Ca3Ga2Si3O12 (Ia-3d, 160 atoms per cell, diffraction) | measured | unit-cell volume 1737 Å³